crystal	symmetry	case	theory	remark	result	measured
3R-CuGaO₂	-	(0001) plane strained biaxially by -1.2%	DFT-PBEsol	without LO-TO splitting	highest zone-center phonon 711 cm⁻¹	unstrained CuGaO2 (rhombohedral delafossite, R-3m): highest zone-centre phonon = 729 cm⁻¹ (Raman spectroscopy)
inverse spinel NiAl₂O₄	Imma	-	DFT-r2SCAN	-	density 4.52 g/cm³; energy above competing phases 18 meV/atom; cohesive energy 6.00 eV/atom	NiAl2O4 (cubic, Fd-3m): density = 4.45 g/cm³ (theoretical density)
tetragonal ZrTaOs₂Ir₂	P4/mmm	-	DFT-r2SCAN	-	formation energy -0.37 eV per atom	-
orthorhombic SiPCl	Pnnm	-	r2SCAN+D4	-	calculated Kane energy of the transition across the least direct gap 0.00 eV	-
zinc blende BAs	-	neutral B-on-As antisite (B_{As}), periodic cell with 54 atoms	DFT-PBEsol	-	mean outward shift of the defect site's first shell of neighbours -0.240 Å; largest shift of a host atom 0.240 Å	-
triclinic CuBeGe₂SiAs₅	P1	-	DFT-HSE06	-	formation energy -0.15 eV per atom	-
FeOsO4	P312	-	r2SCAN+U	-	shear modulus 120.3 GPa; Young's modulus 309 GPa	-
Ba3PH3	Pm-3m	-	r2SCAN+rVV10	-	volume 33.2 Å³ per atom	-
triclinic NaSbBr₂F₂	P1̄	-	DFT-r2SCAN	-	volume 22.5 Å³ per atom	-
rhombohedral Nb₃CN	R3m	-	PET-OMat-S (machine-learned potential)	-	lowest optical phonon at the zone centre (negative if imaginary) 90.31 cm⁻¹	-
Be	P63/mmc	at 5 GPa	MACE-MPA-0 (machine-learned potential)	-	lowest optical phonon at the zone centre (negative if imaginary) 495.8 cm⁻¹	-
monoclinic Sb₆O₁₃	C2	-	DFT-r2SCAN	-	density 5.59 g/cm³; energy above competing phases 37 meV/atom; cohesive energy 4.18 eV/atom	-
orthorhombic Rb₃NbTe₄	Cmc2₁	-	r2SCAN+rVV10	-	volume 42.1 Å³ per atom	-
coesite (SiO₂)	C2/c	-	r2SCAN0	-	volume 11.3 Å³ per atom	volume = 11.45 Å³/atom (diffraction)
hexagonal CaIn₂	P6₃/mmc	-	r2SCAN, from the optical spectrum	-	plasma energy of the free electrons 2.06 eV	-
tetragonal BaPtGa₃	I4mm	-	r2SCAN+rVV10	-	share of sunlight that a flat surface absorbs 34 %; plasmonic quality −ε1/ε2 at 633 nm 0.84; reflectance at 633 nm 70 %; transmittance of daylight through a film 10 nm thick 30 %; contrast of the reflectance between polarisations at 633 nm 7 points	-
ZrGeO4	P2/c	-	r2SCAN+D3(BJ)-ATM	-	calculated band gap 4.03 eV	-
GaSe	P-3m1	-	r2SCAN+D4	-	mean electron mass within the layers 0.14 mₑ	-
Cr2PdPt	P4/mmm	-	DFT-PBE	-	formation energy -0.18 eV per atom	-
wurtzite CdO	-	-	DFT-PBEsol	doubtful	mean linear thermal expansion coefficient at 300 K 0.025 10⁻⁶/K	CdO (Fm-3m): linear thermal expansion coefficient = 13.2 10⁻⁶/K (293 K)
trigonal ordered Si₀.₅Sn₀.₅	P3m1	(112̄0) slab, 6.4-Å-thick slab passivated with hydrogen	DFT (LDA)	-	surface electron affinity 3.56 eV	-
tetragonal Ca₂(HF)₂(AsF₆)(HF₂)₂F	P4₃22	-	DFT-r2SCAN	-	calculated band gap 6.45 eV	-
orthorhombic Sr(N₃)₂	Fddd	compare: mixture	DFT-PBEsol	-	volume in PBEsol 14.65 Å³ per atom; formation energy in PBEsol -0.268 eV per atom	formation enthalpy = 1.7 kcal/mol, or 0.0105 eV/atom
monoclinic NaBeF₃	C2/c	-	r2SCAN+rVV10	-	formation energy -3.36 eV per atom	-
tetragonal NiCoO₂	P4/mmm	-	r2SCAN+U+rVV10	-	largest atomic moment 2.58 μB; magnetisation 0.00 T; lead of parallel spins over the best other order -91 meV per magnetic atom	-
RuPo2	P-31m	-	r2SCAN+rVV10	-	magnetic moment 0.00 μB per atom	-
tetragonal CaCdF₄	P4/mmm	(101) slab, 12.7 Å thick	DFT-PBE	-	surface ionization energy 8.00 eV	-
YHO	P-43m	-	DFT-r2SCAN	-	magnetic moment 0.00 μB per atom	-
trigonal CoCuAl₃	P3m1	-	EAM (force field)	-	shear modulus (Hill average) 15.61 GPa; Young's modulus (Hill average) 44.26 GPa; elastic constant C11 112.9 GPa; elastic constant C12 97.32 GPa; elastic constant C13 64.93 GPa; elastic constant C33 128.4 GPa	-
cubic TiRuAl₂	F4̄3m	-	DFT-PBE	-	formation energy -0.55 eV per atom	-
YMgPdSn	F-43m	-	DFT-r2SCAN	-	volume 21.4 Å³ per atom	-
YSc2InN4	I-4m2	-	DFT-PBE	doubtful	mean electronic relative permittivity 10.51; long-wavelength refractive index (mean over directions) 3.242	-